Simulation summary

## zinc-blende ZnO
PET-OMat-S (machine-learned potential) results
orientation-averaged phonon thermal conductivity at 300 K: 55.05 W/(m K)
directionally averaged lattice thermal conductivity at 300 K without isotope scattering: 60.81 W/(m K)
experiment: ZnO (P63mc): thermal conductivity = 60 W/(m K) (300 K)

## aluminium arsenide, -2% biaxial strain in the (111) plane
PET-MAD-S 1.6+D3(BJ) (machine-learned potential) results
orientation-averaged phonon thermal conductivity at 300 K: 90.90 W/(m K)
in-plane (⊥ c) lattice thermal conductivity at 300 K: 89.65 W/(m K)
κL along the c axis at 300 K: 93.39 W/(m K)
directionally averaged lattice thermal conductivity at 300 K without isotope scattering: 90.90 W/(m K)
experiment: unstrained AlAs (F-43m): thermal conductivity = 0.8 W/(cm K) (300 K); unstrained AlAs (zincblende, F-43m): thermal conductivity = 0.91 W/(cm K) (300 K)

## delafossite InCuO2 (space group R-3m)
PET-OMat-S (machine-learned potential) results
orientation-averaged phonon thermal conductivity at 300 K: 19.17 W/(m K)
in-plane (⊥ c) lattice thermal conductivity at 300 K: 15.15 W/(m K)
κL along the c axis at 300 K: 27.21 W/(m K)
directionally averaged lattice thermal conductivity at 300 K without isotope scattering: 19.55 W/(m K)

## ordered Ge0.5Si0.5C (space group R3m)
PET-OMAD-S+D3(BJ) (machine-learned potential) results
orientation-averaged phonon thermal conductivity at 300 K: 192.9 W/(m K)
in-plane (⊥ c) lattice thermal conductivity at 300 K: 223.5 W/(m K)
κL along the c axis at 300 K: 131.9 W/(m K)
directionally averaged lattice thermal conductivity at 300 K without isotope scattering: 261.9 W/(m K)

## SrMg2N2 (space group P-3m1)
PET-MAD-S 1.6 (machine-learned potential) results
orientation-averaged phonon thermal conductivity at 300 K: 10.09 W/(m K)
in-plane (⊥ c) lattice thermal conductivity at 300 K: 11.05 W/(m K)
κL along the c axis at 300 K: 8.172 W/(m K)
directionally averaged lattice thermal conductivity at 300 K without isotope scattering: 10.24 W/(m K)

## zinc monoselenide, -1% uniaxial strain along [001]
PET-OMat-S (machine-learned potential) results
orientation-averaged phonon thermal conductivity at 300 K: 15.74 W/(m K)
in-plane (⊥ c) lattice thermal conductivity at 300 K: 15.68 W/(m K)
κL along the c axis at 300 K: 15.86 W/(m K)
directionally averaged lattice thermal conductivity at 300 K without isotope scattering: 16.56 W/(m K)
experiment: unstrained ZnSe (F-43m): thermal conductivity = 19 W/(m K) (300 K); unstrained ZnSe (sphalerite, F-43m): thermal conductivity = 19 W/(m K)

## SrMg2Sb2 (space group P-3m1)
PET-OMat-S+D3(BJ) (machine-learned potential) results
orientation-averaged phonon thermal conductivity at 300 K: 6.827 W/(m K)
in-plane (⊥ c) lattice thermal conductivity at 300 K: 6.899 W/(m K)
κL along the c axis at 300 K: 6.684 W/(m K)
directionally averaged lattice thermal conductivity at 300 K without isotope scattering: 6.915 W/(m K)

## cristobalite-type boron orthophosphate (space group I-4), -1.5% biaxial strain in the (100) plane
PET-OMAD-S+D3(BJ) (machine-learned potential) results
orientation-averaged phonon thermal conductivity at 300 K: 49.77 W/(m K)
in-plane (⊥ c) lattice thermal conductivity at 300 K: 52.58 W/(m K)
κL along the c axis at 300 K: 44.16 W/(m K)
directionally averaged lattice thermal conductivity at 300 K without isotope scattering: 50.03 W/(m K)

## PbSb2O6 (space group P-31m)
PET-OMat-S (machine-learned potential) results
orientation-averaged phonon thermal conductivity at 300 K: 4.653 W/(m K)
in-plane (⊥ c) lattice thermal conductivity at 300 K: 5.948 W/(m K)
κL along the c axis at 300 K: 2.062 W/(m K)
directionally averaged lattice thermal conductivity at 300 K without isotope scattering: 4.677 W/(m K)

## CaCd2P2 (space group P-3m1)
PET-OMat-S (machine-learned potential) results
orientation-averaged phonon thermal conductivity at 300 K: 2.575 W/(m K)
in-plane (⊥ c) lattice thermal conductivity at 300 K: 2.767 W/(m K)
κL along the c axis at 300 K: 2.193 W/(m K)
directionally averaged lattice thermal conductivity at 300 K without isotope scattering: 2.607 W/(m K)

## ordered In0.5Al0.5N (space group P3m1)
PET-OMAD-S (machine-learned potential) results
orientation-averaged phonon thermal conductivity at 300 K: 78.36 W/(m K)
in-plane (⊥ c) lattice thermal conductivity at 300 K: 87.02 W/(m K)
κL along the c axis at 300 K: 61.02 W/(m K)
directionally averaged lattice thermal conductivity at 300 K without isotope scattering: 79.26 W/(m K)

## gallium monoarsenide
PBEsol results
orientation-averaged phonon thermal conductivity at 300 K: 36.97 W/(m K)
directionally averaged lattice thermal conductivity at 300 K without isotope scattering: 37.75 W/(m K)
experiment: thermal conductivity = 0.46 W/(cm K), or 46 W/(m K) (high resistivity)